1. Sn$_3$AsSe$_6$ in P2$_1$/m: r2SCAN+rVV10 V/N 26 Å3/atom
2. CoRhScSi$_2$ in C2: PBEsol (remark: doubtful: it relaxed to a cell whose proportions differ from the given one's by over 8%) V/N 14 Å3/atom
3. RhZrTe4 in C2/m: r2SCAN+rVV10 V/N 27 Å3/atom
4. EuAu3In3 in Pmmn: r2SCAN V/N 23 Å3/atom
5. Zr$_4$Hf$_4$CN in C2/m: PET-OMat-S (machine-learned potential) V/N 19 Å3/atom
6. Ni$_2$SiO$_4$ (nickel(II) orthosilicate) in Fd-3m: r2SCAN+U V/N 9 Å3/atom; vs experiment: volume = 9.30 Å³/atom (296 K, diffraction)
7. NbNaKCl$_2$Br$_4$ in Cm, superlattice with a 1 + 1 repeat: PBEsol V/N 28 Å3/atom
8. ThIn$_2$HgI$_6$ in R3: r2SCAN+rVV10 V/N 47 Å3/atom
9. rhombohedral selenium in R-3, pressure: 4 GPa: r2SCAN+D3(BJ) V/N 23 Å3/atom; vs experiment: Se (R-3) at ambient pressure: volume = 27.51 Å³/atom (diffraction)
10. BaAl$_2$O$_4$ (barium monoaluminate) in C2, -3.6% [001] uniaxial strain: r2SCAN V/N 15 Å3/atom; vs experiment: unstrained BaAl2O4 (P6322): volume = 14.82 Å³/atom (diffraction)
11. NiAu$_5$ in P4/mmm: HISS V/N 16 Å3/atom
12. Cu$_2$BiF$_6$ in P-1: r2SCAN+U V/N 13 Å3/atom
13. VFe$_5$Ca$_4$O$_{14}$ in Pma2: r2SCAN V/N 14 Å3/atom
14. SnPd$_6$Nb in P4/mmm: optB88-vdW V/N 16 Å3/atom
15. Sc5CuAl4 in P4/mmm: r2SCAN V/N 19 Å3/atom
16. MoNb$_3$W$_4$ in Cm: PBEsol V/N 16 Å3/atom
17. ordered AlSBr$_{0.5}$I$_{0.5}$ in Pmm2: r2SCAN+D3(BJ) V/N 24 Å3/atom
18. Pt$_3$Te$_2$ in R32: r2SCAN V/N 21 Å3/atom
19. ScHf in P-6m2: r2SCAN V/N 23 Å3/atom
20. InFe$_2$Y$_2$ in Cmmm: r2SCAN V/N 22 Å3/atom
21. CaW6O12 in R-3: r2SCAN V/N 13 Å3/atom
22. MgTaVO6 in Cm: HSE06 V/N 12 Å3/atom
23. scheelite-type LuLF: r2SCAN0 V/N 11 Å3/atom
24. V$_{12}$La$_{11}$O$_{36}$ in P1: r2SCAN+U V/N 12 Å3/atom